Computed values

ReTc3Zr2 (R-3m, #166); r2SCAN, harmonic; band-edge frequency ratio f_upper/f_lower of the first phononic bandgap calculated with r2SCAN (1 if no gap exists): 1; DFT-r2SCAN zero point energy: 27.8 meV per atom; r2SCAN vibrational entropy at 298 K: 211.8 J/(mol K)
H4LiV (P4/mmm, #123), element: H; PET-OMat, harmonic, at constant volume, on a structure that the potential relaxed and DFT didn't; harmonic heat capacity at 298 K by a learned potential: 61.8 J/(mol K)
chalcopyrite silver gallium disulfide (AgGaS2); a learned potential, harmonic, at constant volume, on a structure that the potential relaxed and DFT didn't; harmonic heat capacity at 298 K by a learned potential: 90.0 J/(mol K) [expt.: heat capacity = 97.6 J/(mol K) (292 K)]
Cl12Cs3Ge3Sc (R3m, #160); a learned potential, harmonic, at constant volume, on a structure that the potential relaxed and DFT didn't; harmonic heat capacity at 298 K by a learned potential: 454 J/(mol K)
rock salt silver monobromide (AgBr); DFT-PBEsol; isotropically averaged linear thermal expansion coefficient (TEC) at 300 K: 28.18 ppm/K; mean Gruneisen parameter ⟨γ⟩ (300 K): 2.484; Cp at 300 K: 52.30 J/(mol K); S_298.15: 103.52 J/(mol K) [expt.: linear thermal expansion coefficient = 33.8 10⁻⁶/K (single crystal, 300 K), Grüneisen parameter = 2.28 (derived from expansion, compressibility and heat capacity), heat capacity = 52.38 J/(mol K) (298 K), standard entropy = 107 J/(mol K) (cubic, 298 K)]
alpha-elemental magnesium (Mg); DFT-PBEsol; isotropically averaged linear thermal expansion coefficient (TEC) at 300 K: 23.04 ppm/K; mean Gruneisen parameter ⟨γ⟩ (300 K): 1.496; Cp at 300 K: 24.50 J/(mol K); S_298.15: 31.55 J/(mol K) [expt.: linear thermal expansion coefficient = 27.1 10⁻⁶/K (hcp, 293 to 473 K), Grüneisen parameter = 1.5, heat capacity = 25.3 J/(mol K) (273 to 373 K), standard entropy = 32.7 J/(mol K) (hcp, 298 K)]
cubic strontium difluoride (SrF2) (Fm-3m, #225), at p = 6 GPa; DFT-PBEsol; lowest zone-center optical phonon frequency (negative if imaginary): 253.3 cm-1; isotropically averaged linear thermal expansion coefficient (TEC) at 300 K: 12.21 ppm/K; mean Gruneisen parameter ⟨γ⟩ (300 K): 1.480; Cp at 300 K: 67.47 J/(mol K); S_298.15: 75.15 J/(mol K) [expt.: SrF2 (Fm-3m) at ambient pressure: linear thermal expansion coefficient = 18.4 10⁻⁶/K (293 K), heat capacity = 69.99 J/(mol K) (298.15 K, evaluated compilation), standard entropy = 82.1 J/(mol K) (298 K); SrF2 (fluorite, Fm-3m) at ambient pressure: Grüneisen parameter = 1.637 (295 K)]
B3LiNa2O6 (C2/c, #15), element: Li; a learned potential, harmonic, at constant volume, on a structure that the potential relaxed and DFT didn't; harmonic heat capacity at 298 K by a learned potential: 188 J/(mol K)